DFT results

Ga₂MnBaGe in No. 123 was studied in r2SCAN meta-GGA, where its intraband plasma frequency equals 2.83 eV, its root mean square (RMS) electron velocity on the Fermi surface equals 4.71 ×10⁵ m/s, its electrical resistivity times electron MFP equals 29.7 ×10⁻¹⁶ Ω m², its minimum plasma frequency equals 2.56 eV, its ω_p,max equals 3.29 eV and its product of bulk resistivity and mean free path (ρ_0λ) along the optimal axis equals 22.9 ×10⁻¹⁶ Ω m².
Within r2SCAN with HSE06 band edges, Zn vacancy in stannite CuZn2InS4 in I-42m (in the growth that favours it most) (remark: further charges may be stable) is found to have a ΔE_f(q = -2) with the Fermi energy at the VBM of 3.07 eV.
SrAg2GaIn in Imm2 was studied in PET-OMAD-S (machine-learned potential) (remark: doubtful: it relaxed to a cell whose proportions differ from the given one's by over 8%), where its E_form equals -0.31 eV per atom.
Within DFT (PBEsol), MgSnS3 in C2/c is found to have an E_form of -0.77 eV per atom.
GaPbCsF₆ in No. 149 was studied in r2SCAN meta-GGA, where its volume equals 21.1 Å³ per atom.
Ga₂Co₂Mn₂TiZr in No. 115 ((1,1) superlattice) was studied in MACE-MPA-0 (machine-learned potential), where its volume equals 13.6 Å³ per atom.
Within r2SCAN meta-GGA, U₃BiN₄ in No. 123 is found to have a total spin magnetic moment with spin-orbit coupling of 0.91 μB per formula unit.
MnCr₂V₃ in No. 123 was studied in r2SCAN + SOC, where its magnetocrystalline anisotropy constant equals -0.10 MJ/m³, its magnetic anisotropy energy (MAE) equals -0.0082 meV per magnetic atom and its spin magnetization μ₀M equals 0.22 T.
LuNaP₂S₆ in No. 2 was studied in r2SCAN meta-GGA, where its elastic constant C44 equals 23.8 GPa, its elastic constant C55 equals 14.1 GPa, its elastic constant C66 equals 14.2 GPa, its elastic constant C14 equals -4.9 GPa, its elastic constant C15 equals 4.1 GPa and its elastic constant C16 equals -1.0 GPa.
Within HSE06 hybrid DFT, hole transport in ErTlSe₂ in No. 166 is found to have a Seebeck coefficient S at T = 900 K and doping concentration 1e+18 cm⁻³ of 482 μV K⁻¹, a Seebeck coefficient S at T = 900 K and doping concentration 1e+19 cm⁻³ of 287 μV K⁻¹ and a Seebeck coefficient S at T = 900 K and doping concentration 1e+20 cm⁻³ of 121 μV K⁻¹.
AlWO5 in Pmm2 was studied in r2SCAN+rVV10, where its volume equals 12.0 Å³ per atom.
Electrons in K2Mg5Sn3 in I4/mmm was studied in r2SCAN + SOC (remark: The undoped crystal's own electrons and holes change the coefficient by 10 μV/K or more up to 10²⁰ per cm³ at 300 K, up to 10²¹ at 600 K and up to 10²¹ at 900 K, and the second set's often at heavier doping and lower temperature too. Those values hang on the overlap, and on giving electrons and holes the same relaxation time. r2SCAN can close a real gap. HSE06 gives these bands no gap), where its Seebeck coefficient S at room temperature and doping concentration 1e+19 cm⁻³ equals -1 μV K⁻¹, its Seebeck coefficient S at room temperature and doping concentration 1e+20 cm⁻³ equals -12 μV K⁻¹ and its Seebeck coefficient S at room temperature and doping concentration 1e+21 cm⁻³ equals -48 μV K⁻¹.
LaBiF6 in Amm2 was studied in r2SCAN meta-GGA, where its refractive index for light polarized along the a axis equals 1.751, its n (E ∥ b) equals 1.778 and its index of refraction for c-polarized light equals 1.703.
Within r2SCAN+SOC, a neutral platinum-on-tin antisite defect in SnPt₄ in No. 15 (30-atom cell, Pt-rich growth conditions) (remark: doubtful: it includes the strain energy of another functional's geometry) is found to have a formation energy E_f of 0.60 eV.
Within r2SCAN meta-GGA, Y2Rh5SnB2 in P4/mbm is found to have an average Bader charge of Y of 1.72 e, an average Bader charge of Rh of -0.68 e, an average Bader charge of Sn of 0.35 e and an average Bader charge of B of -0.21 e.
Within r2SCAN+rVV10, C9H10AsNO4 in P-1 is found to have a B/G ratio of 2.38, a compressional wave velocity of 3.57 km/s, a transverse elastic wave velocity v_t of 1.85 km/s, a Debye-averaged speed of sound of 2.08 km/s, a θ_Debye of 290 K and a lower limit of lattice thermal conductivity of 0.89 W/(m K).
Experimentally, Zn2BaAs2 (Pnma) has a volume of 23.19 Å³/atom (diffraction). Zn₂BaAs₂ in No. 70 was studied in r2SCAN+rVV10, where its volume equals 23.9 Å³ per atom.
BaSrZn2Ge2 in P-3m1 was studied in r2SCAN meta-GGA, where its spectral reflectance R(λ) at 450 nm equals 34 %, its spectral reflectance R(λ) at 550 nm equals 48 %, its spectral reflectance R(λ) at 633 nm equals 50 % and its spectral reflectance R(λ) at 650 nm equals 50 %.
Within r2SCAN meta-GGA, Cs₈N₂₁OH in No. 25 is found to have a ρ_calc of 3.31 g cm⁻³, an energy above the convex hull of competing phases of 19 meV atom⁻¹ and a cohesive energy (E_coh) of 3.88 eV per atom.
In experiments on Fe4N (Pm-3m), the Young's modulus is 159 GPa (powder, nanoindentation). Within r2SCAN meta-GGA, Fe4N in P-4m2 is found to have a shear modulus μ of 45 GPa and a tensile modulus of 124 GPa.
Within HSE06 hybrid DFT, NbHfSi₂C₄ in No. 156 ((0001) biaxial strain, ε = -2.25%) is found to have a minimum optical phonon frequency ω_min at the Γ point (imaginary modes negative) of 28.66 cm⁻¹.
Within HSE06 hybrid DFT, quadruple perovskite Fe₄Cu₃LaO₁₂ is found to have a clamped-ion dielectric permittivity ε(∞) of 7.54, an optical refractive index of 2.75, a n_max − n_min of 0.000, a sub-bandgap reflectance of 0.217 and an electronic polarizability α_e of 33.5 Å³ per formula unit.
Within HSE06 hybrid DFT, InGaTe3 in Cc is found to have a computed band-gap energy of 1.37 eV.
Mo2Se3S in P3m1 (at 600 K) was studied in r2SCAN+rVV10, where its κ_L,a equals 28 W/(m K), its lattice thermal conductivity κ_l in the b direction equals 28 W/(m K) and its κ_lat (c axis) equals 0.79 W/(m K).